First-principles data

formula & symmetry & system & method & remark & result & experiment \\
\hline
Ba6PtAs2N & P21/c & - & r²SCAN+rVV10 & - & energy above the hull (EAH) 63 meV/atom; cohesion energy 4.04 eV/atom; density of states at the Fermi level 0.09 per eV per atom; bare electronic specific heat coefficient γ 2.1 mJ/(mol K²); ρ 5.74 g/cm³; ΔH$_f$ (incl. SOC) -0.982 eV/atom & - \\
Ba2Ir2RhAuB4 & C222 & - & PBEsol+DMFT & - & Sommerfeld coefficient γ 8.24 mJ/(mol K²) & - \\
VSe$_2$ & P6$_3$mc & on the lattice of TaSe2 & PBEsol+DMFT & - & Sommerfeld coefficient γ 18.600 mJ/(mol K²) & - \\
CrIr & Pmma & - & PBEsol+DMFT & - & Sommerfeld coefficient γ 5.110 mJ/(mol K²) & - \\
Ag9In4 with Cu on 14 of 36 Ag sites & - & - & r2SCAN & - & volumetric change from elements to compound -7.43 %; formation energy (E$_{form}$) -0.0251 eV/atom; energy relative to competing phases 0.024 eV/atom & - \\
orthorhombic MnP & - & double counting: fixed, bands: pbesol, kelvin: 600 & PBEsol+DMFT at 600 K with a fixed double counting, paramagnetic & - & energy gap from paramagnetic DMFT 0.0 eV; mass renormalisation factor within DMFT 2.60; Sommerfeld constant per formula unit calculated within DMFT 12.7 mJ/(mol K²); max. long-lived local moment m$_z$ (DMFT, PM phase) 1.20 μB; largest DMFT instantaneous on-site magnetic moment (z component) 2.21 μB & MnP (Pnma): band gap = 0 eV (a metal, no gap), Sommerfeld coefficient = 8.3 mJ/(mol K²) (roughly) \\
BaIn2As & P4mm & - & r²SCAN+rVV10 & - & energy above the hull (EAH) 105 meV/atom; cohesion energy 3.33 eV/atom; density of states at the Fermi level 0.22 per eV per atom; bare electronic specific heat coefficient γ 2.04 mJ/(mol K²); ρ 6.10 g/cm³ & - \\
Pd5Cu2Au5 & C2/m & - & r2SCAN & - & energy above the hull (EAH) 17 meV/atom; cohesion energy 3.90 eV/atom; density of states at the Fermi level 0.41 per eV per atom; bare electronic specific heat coefficient γ 11.6 mJ/(mol K²); ρ 14.73 g/cm³; ΔH$_f$ (incl. SOC) -0.121 eV/atom & - \\
La$_8$Ru$_3$Ir & Cm & - & r2SCAN & - & energy above the hull (EAH) 87 meV/atom; cohesion energy 5.11 eV/atom; density of states at the Fermi level 0.71 per eV per atom; bare electronic specific heat coefficient γ 20.2 mJ/(mol K²); ρ 6.25 g/cm³; ΔH$_f$ (incl. SOC) -0.312 eV/atom & - \\
La$_5$Sn$_3$Br & P6$_3$/mcm & - & r2SCAN & - & energy above the hull (EAH) 0.0 meV/atom; cohesion energy 4.56 eV/atom; density of states at the Fermi level 0.41 per eV per atom; bare electronic specific heat coefficient γ 8.82 mJ/(mol K²); ρ 6.53 g/cm³; ΔH$_f$ (incl. SOC) -1.147 eV/atom & - \\
Ca3AuIn3Sn2 & P-62m & - & r2SCAN & - & energy above the hull (EAH) 0.0 meV/atom; cohesion energy 3.27 eV/atom; density of states at the Fermi level 0.19 per eV per atom; bare electronic specific heat coefficient γ 4.14 mJ/(mol K²); ρ 6.40 g/cm³; ΔH$_f$ (incl. SOC) -0.674 eV/atom & - \\
Sc$_2$SbO$_2$ & I4/mmm & - & r2SCAN & - & energy above the hull (EAH) 61 meV/atom; cohesion energy 6.07 eV/atom; density of states at the Fermi level 0.11 per eV per atom; bare electronic specific heat coefficient γ 1.35 mJ/(mol K²); ρ 4.89 g/cm³; ΔH$_f$ (incl. SOC) -2.810 eV/atom & - \\
YWN$_3$ & P2$_1$/m & - & PET-OMAD-S (machine-learned potential) & - & frequency of the lowest Γ-point optical mode (negative values denote imaginary frequencies) 87.21 cm^-1; directionally averaged linear coefficient of thermal expansion (CTE) at 300 K 11.78 ppm/K; Grüneisen constant γ at 300 K 1.419; C$_p$ at 300 K 93.50 J/(mol K); 298.15 K entropy 101.00 J/(mol K) & - \\
HfV$_2$C$_2$ & R$\bar{3}$m & +3% uniaxial strain along [11-20] & PBEsol+DMFT & - & Sommerfeld coefficient γ 6.230 mJ/(mol K²) & - \\
Pt2PdGe & Fmmm & - & r2SCAN & - & energy above the hull (EAH) 9 meV/atom; cohesion energy 5.20 eV/atom; density of states at the Fermi level 0.14 per eV per atom; bare electronic specific heat coefficient γ 1.36 mJ/(mol K²); ρ 15.65 g/cm³; ΔH$_f$ (incl. SOC) -0.339 eV/atom & - \\
melt-quenched amorphous Co$_{59}$B$_{30}$Fe$_{11}$ & - & - & r2SCAN & a learned potential made the glass & vibrational entropy S$_{vib}$ at 300 K 2.74 k_B per atom; E$_{ZPE}$ 55.2 meV/atom & - \\
Ti$_3$NbIn$_2$N$_2$ & P3m1 & - & PBEsol+DMFT at 600 K with a fixed double counting & - & magnetic-ion contribution to the states at the poorer edge of the DMFT gap (0 if there is no gap or a wide band sets it) 0.00 %; electronic heat capacity coefficient by DMFT 15.60 mJ/(mol K²) & - \\
Fe5Ir6Ga & C2/m & - & PBEsol+DMFT & not the ground state & Sommerfeld coefficient γ 91.58 mJ/(mol K²) & - \\
CrCo$_2$ & Cmcm & - & r2SCAN & - & energy above the hull (EAH) 212 meV/atom; cohesion energy 4.10 eV/atom; density of states at the Fermi level 0.83 per eV per atom; bare electronic specific heat coefficient γ 5.85 mJ/(mol K²); ρ 8.14 g/cm³ & - \\
WRu$_5$ & P$\bar{6}$2m & - & PBEsol+DMFT & - & Sommerfeld coefficient γ 11.964 mJ/(mol K²) & - \\
V$_5$FeRu$_6$ & Cmmm & - & r2SCAN & - & energy above the hull (EAH) 14 meV/atom; cohesion energy 5.76 eV/atom; density of states at the Fermi level 0.89 per eV per atom; bare electronic specific heat coefficient γ 25.1 mJ/(mol K²); ρ 9.50 g/cm³ & - \\
Y$_6$MoO$_{12}$ & R$\bar{3}$ & - & r2SCAN & - & C$_v$(50 K) 51 J/(mol K); C$_v$(100 K) 154 J/(mol K); C$_v$(200 K) 300 J/(mol K); C$_v$(298 K) 374 J/(mol K); C$_v$(600 K) 445 J/(mol K); C$_v$(1000 K) 462 J/(mol K) & - \\
LiCa4Ag3 & Pmm2 & - & r2SCAN & - & energy above the hull (EAH) 21 meV/atom; cohesion energy 2.54 eV/atom; density of states at the Fermi level 0.60 per eV per atom; bare electronic specific heat coefficient γ 11.36 mJ/(mol K²); ρ 3.68 g/cm³ & - \\
Sr$_2$LaTe$_3$ & P$\bar{3}$m1 & - & r²SCAN+rVV10 & - & energy above the hull (EAH) 30 meV/atom; cohesion energy 4.55 eV/atom; density of states at the Fermi level 0.32 per eV per atom; bare electronic specific heat coefficient γ 4.56 mJ/(mol K²); ρ 5.42 g/cm³; ΔH$_f$ (incl. SOC) -1.937 eV/atom & - \\
Sc₆IrBi₂ & P-62m, No. 189 & - & r2SCAN & - & energy above the hull (EAH) 1 meV/atom; cohesion energy 4.72 eV/atom; density of states at the Fermi level 0.59 per eV per atom; bare electronic specific heat coefficient γ 12.60 mJ/(mol K²); ρ 6.97 g/cm³; ΔH$_f$ (incl. SOC) -0.712 eV/atom & - \\
RbC2O2 & C2/m & - & r2SCAN & - & vibrational entropy S$_{vib}$ at T = 50 K 19.0 J/(mol K); vibrational entropy S$_{vib}$ at T = 100 K 47.0 J/(mol K); vibrational entropy S$_{vib}$ at T = 200 K 87.5 J/(mol K); vibrational entropy S$_{vib}$ at T = 298 K 116.5 J/(mol K); vibrational entropy S$_{vib}$ at T = 600 K 180.0 J/(mol K); vibrational entropy S$_{vib}$ at T = 1000 K 235.5 J/(mol K) & - \\
Sn$_2$TiTe$_6$ & C2/m & - & PBEsol+DMFT & - & Sommerfeld coefficient γ 14.877 mJ/(mol K²) & - \\
Co$_8$Zn & I4/mmm & - & r2SCAN & - & energy above the hull (EAH) 32 meV/atom; cohesion energy 4.35 eV/atom; density of states at the Fermi level 0.60 per eV per atom; bare electronic specific heat coefficient γ 12.69 mJ/(mol K²); ρ 8.96 g/cm³ & - \\
IrNiPd₄ & Amm2, No. 38 & - & PBEsol+DMFT & - & Sommerfeld coefficient γ 20.160 mJ/(mol K²) & - \\
BiMnS2Cl & Pnma & - & r2SCAN & - & C$_v$(50 K) 41.5 J/(mol K); C$_v$(100 K) 80.5 J/(mol K); C$_v$(200 K) 109.5 J/(mol K); C$_v$(298 K) 117.0 J/(mol K); C$_v$(600 K) 123.0 J/(mol K); C$_v$(1000 K) 124.0 J/(mol K) & - \\
YScAl & I4mm & - & r2SCAN & - & energy above the hull (EAH) 84 meV/atom; cohesion energy 4.18 eV/atom; density of states at the Fermi level 0.77 per eV per atom; bare electronic specific heat coefficient γ 5.49 mJ/(mol K²); ρ 3.70 g/cm³ & - \\
Sr$_6$PdAu$_5$ & Cmmm & - & r2SCAN & - & energy above the hull (EAH) 65 meV/atom; cohesion energy 3.39 eV/atom; density of states at the Fermi level 0.62 per eV per atom; bare electronic specific heat coefficient γ 17.6 mJ/(mol K²); ρ 8.23 g/cm³; ΔH$_f$ (incl. SOC) -0.720 eV/atom & - \\